Cl4 Nb1 V1 [#13] by r2SCAN+U+rVV10 → volume 21.5 Å³/atom
Au1 Cs2 K1 Pd1 [#194] by GGA-PBE → volume 42.8 Å³/atom
B2 Er1 Ir3 [#191] by GGA-PBE → volume 13.5 Å³/atom [measured: B2 Er1 Ir3 (C2/m): volume 13.11 Å³/atom (diffraction)]
Bi2 Ga1 Mn1 O6 [#8] by r2SCAN+U+rVV10 → volume 12.8 Å³/atom
ordered TlI1.5Br0.5 [#129] by r2SCAN+rVV10 → volume 40.2 Å³/atom
YIrH3 [Pm-3m] by GGA-PBEsol → volume 9.7 Å³/atom
O6 Te1 U1 [#148] by r²SCAN → volume 14.5 Å³/atom
Mn1 O6 Pb2 Si1 [#15] by r2SCAN+U → volume 13.4 Å³/atom
Ca2 Ge2 Tl1 [#127] by r²SCAN → volume 25.3 Å³/atom
anti-CdI2-type Ta2C by GGA-PBEsol → volume 13.6 Å³/atom [measured: volume 13.77 Å³/atom (293 K, diffraction)]
C2 Mo1 Nb1 Ta1 [#160] by GGA-PBEsol → volume 12.2 Å³/atom
Na1 Sn2 Tl1 [#20] by r²SCAN → volume 31.4 Å³/atom
As2 Ga2 Mg1 S2 Se2 [#164] by optB86b-vdW → volume 23.3 Å³/atom
3C-SiC, uniaxial strain ε = +2.4% along [110] by rSCAN → volume 10.5 Å³/atom [measured: unstrained SiC (F-43m): volume 10.35 Å³/atom (diffraction)]
In2 O11 Ta4 [#167] by r²SCAN → volume 12.6 Å³/atom
Ba2 Bi1 F2 Sb1 [#115] by r2SCAN+rVV10 → volume 29.2 Å³/atom
Be11 Ni2 Ti5 [#166] by r²SCAN → volume 10.7 Å³/atom
Cs3 Cu3 Sb2 [#164] by HSEsol → volume 41.1 Å³/atom
ordered Ga0.5Al0.5P [#160] by PBE+D3(BJ) → volume 20.2 Å³/atom
As2 Cs3 Lu1 [#49] by r2SCAN+rVV10 → volume 41.3 Å³/atom
Fe3 O4 [#141] by r2SCAN+U → volume 10.9 Å³/atom [measured: Fe3 O4 (Fd-3m): volume 10.58 Å³/atom (293 K, diffraction)]
Na1 O2 Y1 [#166] by LAK → volume 13.9 Å³/atom [measured: Na1 O2 Y1 (C2/c): volume 13.62 Å³/atom (diffraction)]
Ca1 Li1 P1 [#62] by r2SCAN+rVV10 → volume 18.8 Å³/atom
Ge1 Li2 O3 [#36] by r²SCAN → volume 10.6 Å³/atom [measured: volume 10.66 Å³/atom (diffraction)]
perovskite KMgH3, uniaxial strain ε = -1.5% along [111] by PBE+D3(BJ) → volume 12.2 Å³/atom [measured: unstrained KMgH3 (Pm-3m): volume 13.04 Å³/atom (diffraction)]
La1 Mo1 O6 Sb1 [#113] by r2SCAN+rVV10 → volume 15.4 Å³/atom
ordered Na2.5Li1.5FeO5 [#2] by r2SCAN+U → volume 10.1 Å³/atom
Br3 Cl1 Gd1 Na1 [#2] by r2SCAN+rVV10 → volume 27.8 Å³/atom
K2 S3 [#36] by r2SCAN+rVV10 → volume 26.4 Å³/atom [measured: volume 27.08 Å³/atom (diffraction)]
MnCo2 [I4/mmm] by r²SCAN → volume 11.8 Å³/atom
ZnNiGe2O6 [C2/c] by r2SCAN+U → volume 11.0 Å³/atom
Ba1 O5 Si2 [#31] by r²SCAN → volume 15.2 Å³/atom [measured: Ba1 O5 Si2 (Pnma): volume 15.05 Å³/atom (diffraction)]